Computed values

Lu3BiO3 [C2/m] was studied in r2SCAN meta-GGA, where its Pugh's ratio B/G equals 2.25, its speed of longitudinal sound waves equals 4.12 km s⁻¹, its shear-wave speed cs equals 2.18 km s⁻¹, its average sound velocity equals 2.43 km s⁻¹, its Debye temperature (ΘD) equals 278 K and its amorphous limit of the lattice thermal conductivity equals 0.70 W/(m K). CuGaSe₂(110) (I-42d) with a CdF₂(111) (Fm-3m) overlayer, lattice match 2 was studied in r2SCAN+rVV10 with HSE06 band edges, where its VBO (CdF₂ relative to CuGaSe₂) equals -4.44 eV and its CBO (CdF₂ relative to CuGaSe₂) equals -0.583 eV. K3Na3VBr8 [R-3m] was studied in r2SCAN+U+rVV10, where its magnetic moment on the vanadium atom equals 2.63 μB. Within r2SCAN meta-GGA, Ag₂AlBSe₄ [I-4] is found to have a piezoelectric stress coefficient e33 maximized over crystal orientation of 0.32 C/m², a hydrostatic charge coefficient dh (absolute value) of 0.0 pC/N and a largest thin-film piezoelectric coefficient e31,f of 0.55 C/m². LuAuSn [F-43m] was studied in r2SCAN meta-GGA, where its E_form equals -0.88 eV/atom. Pt₁₂AlSn₃ [P4/mmm] was studied in r2SCAN meta-GGA (remark: metallic, and in good metals electrons carry most of the heat), where its Pugh's ratio B/G equals 3.07, its speed of longitudinal sound waves equals 4.28 km s⁻¹, its shear-wave speed cs equals 2.04 km s⁻¹, its average sound velocity equals 2.30 km s⁻¹, its Debye temperature (ΘD) equals 272 K and its amorphous limit of the lattice thermal conductivity equals 0.74 W/(m K). Within HSE06+D3, C₈H₆N₂O₂S₄ [P-1] (external pressure of 3 GPa) is found to have a volume of 10.8 A^3/atom. When C8H6N2O2S4 (P-1) at ambient pressure is measured, the volume is 12.81 Å³/atom (298 K, diffraction). Within r2SCAN with HSE06 band edges, O vacancy in tetragonal scheelite BiVO4 [I41/a] (remark: further charges may be stable) is found to have a zero-phonon transition energy for hole capture by the q = +1 defect of 2.50 eV, a dFC (hole capture, initial charge state +1) of 0.89 eV, a mean phonon energy Eph for capture of a hole by the +1 charge state of 75 meV, a lower bound on the HR factor for hole capture at charge +1 of 12.0, a classical activation barrier to radiationless hole capture at a centre of charge +1 of 0.72 eV and a vertical emission energy for radiative hole capture by the +1 state of 1.60 eV. Within HSE06, without spin-orbit coupling, sodium zinc orthosilicate [Pc] is found to have a theoretical absorber energy bandgap (Eg) in the photodiode of 5.11 eV. Rh₂Pt₂AlGe₃ [Pm] was studied in r2SCAN meta-GGA, where its volume equals 15.6 A^3/atom. KMgAsO₄ [R-3] was studied in r2SCAN meta-GGA, where its ε_elec from r2SCAN equals 2.51. Within r2SCAN meta-GGA, LaCuNb₂O₇Cl [P4/mmm] is found to have a C11 of 270 GPa, a C12 of 43.1 GPa, a C13 of 130 GPa, a C33 of 308 GPa, a C44 of 33.7 GPa and a C66 of 52.2 GPa. Within r2SCAN with the gap of HSE06, with independent particles, delafossite AgRhO2 [R-3m] is found to have an optical constant k of the film at 248 nm of 1.44 and an index of refraction of the film at 248 nm of 2.82. Within r2SCAN meta-GGA, Sc₂WO₅ [Pbca] is found to have a density of 6.53 g/cm³, an E_compound − E_competing phases of 75 meV per atom, an E_coh of 6.92 eV/atom and a D(EF) of 0.06 per eV per atom. Zr₆IrPt [I4/mmm] was studied in r2SCAN meta-GGA, where its unscreened intraband plasma energy equals 4.09 eV, its lowest principal unscreened plasma frequency equals 3.72 eV, its lowest plasmon energy equals 16.68 eV, its −ε′/ε″ (633 nm) equals 0.46, its total solar absorptance of an opaque surface equals 35 % and its VLT (10 nm film) equals 22 %. Within r2SCAN+rVV10, ordered VTe₁.₅Se₀.₅ [Pm] is found to have a volume of 24.4 A^3/atom. Al₂O₃(100) (C2/m)/SrHfO₃(010) (Pnma) was studied in r2SCAN+rVV10, where its ideal work of separation (W_sep) equals 2.12 J/m², its shortest distance across the interface equals 1.93 angstrom and its interface dipole equals 1.20 eV. NpSi [Pnma] was studied in r2SCAN meta-GGA, where its theoretical band gap with SOC equals 0.00 eV. Within r2SCAN with HSE06 band edges, antisite P on the Ga sublattice (P_Ga) in Ga₅P₃Se₃ [Pmm2] (site at 0 0 0, multiplicity 1, Wyckoff letter a) (remark: further charges may be stable) is found to have an emission linewidth at room temperature for hole capture by the -1 charge state of 0.33 eV. Interstitial H (Hᵢ) in CuAlGeS₄ [I-4] was studied in r2SCAN with HSE06 band edges, where its zero-phonon transition energy for hole capture by the q = -1 defect equals 1.73 eV, its dFC (hole capture, initial charge state -1) equals 0.84 eV, its vertical emission energy for radiative hole capture by the -1 state equals 0.89 eV and its emission linewidth at room temperature for hole capture by the -1 charge state equals 0.50 eV. Within r2SCAN meta-GGA, ordered AuGa₀.₅Al₀.₅ [R3m] is found to have a per-atom electron population of the occupied Al(3p) states of 2.1 and an EF-referenced center of mass of the occupied Al 3p partial DOS of -4.21 eV. ScFe₂B₂ [I4/mmm] was studied in r2SCAN meta-GGA, where its Drude plasma frequency equals 4.41 eV, its root mean square (RMS) electron velocity on the Fermi surface equals 4.70 ×10⁵ m/s, its product of electrical resistivity ρ and carrier mean free path λ equals 12.6 ×10⁻¹⁶ Ω m², its lowest Drude plasma frequency equals 4.37 eV, its largest intraband plasma frequency equals 4.48 eV and its resistivity–mean free path product along the best axis equals 12.2 ×10⁻¹⁶ Ω m². Within r2SCAN+rVV10 shifted to the HSE06 gap, BiXeF₉ [P-1] is found to have a direct-transition absorption onset at α = 1 × 10⁴ cm⁻¹ of 3.89 eV, a theoretical absorption edge offset above Eg of 0.03 eV, a direct contribution to the absorption coefficient at 589 nm of 0.00 per μm and a maximum theoretical PV efficiency for a 0.5-micrometer-thick absorber (direct absorption only) of 0.1 %. LiLaHf₂N₄ [Cmcm] was studied in r2SCAN meta-GGA, where its principal component of the electric field gradient at the lithium site equals -0.037 ×10²¹ V/m², its asymmetry parameter of the electric field gradient at Li equals 0.42, its Li quadrupolar coupling magnitude equals 0.036 MHz, its highest ν_NQR(Li) equals 0.018 MHz, its principal component of the electric field gradient at the lanthanum site equals -8.32 ×10²¹ V/m² and its asymmetry parameter of the electric field gradient at La equals 0.82. Conduction electrons in Ba₂YAg₅S₆ [C2/m] was studied in HSE06+SOC, where its 900 K Seebeck coefficient when doped to 1e+18 carriers per cubic centimeter equals -591 μV K⁻¹, its 900 K Seebeck coefficient when doped to 1e+19 carriers per cubic centimeter equals -394 μV K⁻¹, its 900 K Seebeck coefficient when doped to 1e+20 carriers per cubic centimeter equals -206 μV K⁻¹ and its 900 K Seebeck coefficient when doped to 1e+21 carriers per cubic centimeter equals -55 μV K⁻¹. Interstitial H in Ba3(PO4)2 [R-3m] (in the growth that favours it most) was studied in r2SCAN with HSE06 band edges, where its formation energy for EF in the middle of the band gap equals 1.42 eV. Within HSE06 hybrid DFT, ordered Sc₃AsSe₁.₅S₀.₅ [C2/m] is found to have a theoretical bandgap of 0.00 eV. ordered Mg₀.₅Hg₀.₅SnP₂ [I-4] was studied in HSE06 hybrid DFT, where its volume equals 25.1 A^3/atom. L12 Pt₃Ga was studied in r2SCAN meta-GGA, where its E_form equals -0.46 eV/atom. Experimentally, Pt3Ga (Pm-3m) has a formation enthalpy of -165 kJ/mol (powder, direct synthesis calorimetry at 1373 K). BaSn₂O₃ [C2/c] was studied in r2SCAN meta-GGA, where its percent a-axis strain at 1% volumetric strain equals 0.40, its percentage b-axis strain at 1% volumetric strain equals 0.26 and its per cent change in c-axis length for a unit-cell volume change of 1 per cent equals 0.34. A Co substitutional on Zr (Co_Zr) in wurtsalt ZnZrN₂ (in equilibrium with the host's decomposition products) was studied in r2SCAN with HSE06 band edges, where its formation energy for EF in the middle of the band gap equals 2.91 eV. Within r2SCAN meta-GGA, Ag8Au2Sn [C2/m] is found to have an average interband contribution to Im(ε) in the 800–2500 nm range of 44.